Rh(111) (Fm-3m)/CaCd2Sb2(0001) (P-3m1) | r2SCAN+rVV10 with HSE06 band edges (remark: this method failed a lab check: a barrier's change between two metals on one substrate) | electron barrier height: 0.139 eV | hole barrier height: 0.440 eV
Zn2HgRb3F9 in P-3m1 | r²SCAN | 2p orbital population per F atom (occupied states): 5.8 | occupied F 2p band center relative to the valence band maximum: -2.62 eV
orthorhombic calcium silicon nitride, T = 300 K | r²SCAN | 50% thermal conductivity accumulation frequency at 100 nm grain size: 90 cm-1 | 90% thermal conductivity accumulation frequency at 100 nm grain size: 495 cm-1
NH6B11O18 in C2/c | r2SCAN+rVV10 | atomic volume: 10 Å³ per atom [lab value: volume = 10.35 Å³/atom (296 K, diffraction)]
Os3Pu2Si in R-3m | r²SCAN | Bader volume averaged over Pu sites: 17.9 Å^3 | Bader volume averaged over Os sites: 18.7 Å^3 | Bader volume averaged over Si sites: 12.8 Å^3
ScY4Sb5 in I4/m | r2SCAN+rVV10 | elastic constant C16: 20.0 GPa
Cu6PS5Br in R3c | HSE | calculated E_g (direct): 1.96 eV | calculated band-gap energy (incl. SOC): 1.95 eV [lab value: Cu6PS5Br (F-43m): band gap = 2.2 eV (powder, UV-vis-NIR diffuse reflectance)]
Pt3NiSi (001) surface in Pmma | r²SCAN | surface energy γ: 1.6 J m⁻²
amorphous 75.7SiO2·18.3Al2O3·5.9MgO | r2SCAN with HSE06's shift (remark: a learned potential made the glass) | calculated optical band gap (Tauc): 6.450 eV | optical constant n at 633 nm: 1.524
CoAuLi2O4 in Pm | HSE | calculated VBM–CBM gap: 3.3 eV
ilmenite-type VCuO3 in R-3 | r2SCAN+U with independent particles and r2SCAN+U's gap | polarization anisotropy of the absorption onset: 0.08 eV | independent-particle electronic dielectric constant: 18.97 | linear absorption coefficient at a wavelength of 589 nm: 63.34 per μm | photovoltaic efficiency limit for an absorber thickness of 30 nm: 18.6 %
strontium disulfide in I4/mcm | PET-OMAD-S (machine-learned potential) | directionally averaged lattice thermal conductivity κ_L at 300 K: 3.882 W/m·K | basal-plane (⊥ c) lattice thermal conductivity at T = 300 K: 3.937 W/m·K | lattice thermal conductivity in the c direction at 300 K: 3.772 W/m·K | direction-averaged lattice contribution to the thermal conductivity at 300 K with every element isotopically pure: 3.901 W/m·K
MgCu2GeTe4 in I-42m | DFT-LDA | atomic volume: 27 Å³ per atom
C6H7N2NaO6 in P-1 | r2SCAN+rVV10 | EFG tensor eigenvalue V_zz for Na: -0.99 ×10²¹ V/m² | η_Q(Na): 0.83 | Na quadrupolar coupling constant C_Q (absolute value): 2.49 MHz | highest ν_NQR(Na): 1.38 MHz
ordered SrMgAg2Al1.5In0.5 in Cm | r2SCAN+D4 | atomic volume: 23 Å³ per atom
Ga4CdSrO8 in Imm2 | GW (G0W0 from r2SCAN) | calculated VBM–CBM gap: 4.7 eV
Cu2Mg4Y3 in C2/m | r²SCAN | unscreened Drude ħω_p: 3.42 eV | minimum principal-axis bare plasma energy ħω_p,min: 2.99 eV | lowest plasmon energy: 11.67 eV | plasmonic figure of merit −ε′/ε″ at 633 nm: 0.52 | total solar absorptance of an opaque surface: 35 % | luminous transmittance of a 10 nm thick film: 31 %
FeBPO4(OH)2 in P3221 | r2SCAN+U | n-type DOS effective mass: 13 m0 | CB effective density of states at 300 K: 1.1e+21 cm^-3 | CB1–CB2 separation within the CBM spin channel: 0.00 eV | exchange splitting between the conduction band minima of the two spin channels: 0.50 eV | hole mass: 14 m0 | m_dh*: 11 m0
ordered In0.5Ga0.5BN2 in I-42m, at a pressure of 1.5 GPa | HSE | calculated VBM–CBM gap: 3.3 eV
ZnTe in F-43m | PBEsol+D3(BJ) | calculated VBM–CBM gap: 1.4 eV [lab value: band gap = 2.26 eV]
Cr3Mg16S19 in R3, temperature: 300 | Boltzmann equation in the hybrid HSE06 | mean fractional phonon linewidth ⟨Γ/ω⟩ at T = 300 K from HSE06: 1.8 %
InSc2Mg in Cmcm, neutral magnesium vacancy defect, relative to the pure elements, supercell of 32 atoms | PET-OMat-S (machine-learned potential) | ΔE_f: 1.3 eV
Cd0.75Zn0.25GeP2 in I-42d, random alloy | HSE | calculated band-gap energy (incl. SOC): 1.76 eV
Cd2MnPuO6 in R-3 | r2SCAN+U | effective valence band density of states (300 K): 1.8e+19 cm^-3 | separation of the two highest valence bands in the VBM spin channel: 0.13 eV | energy distance to the opposite-spin VBM: 1.47 eV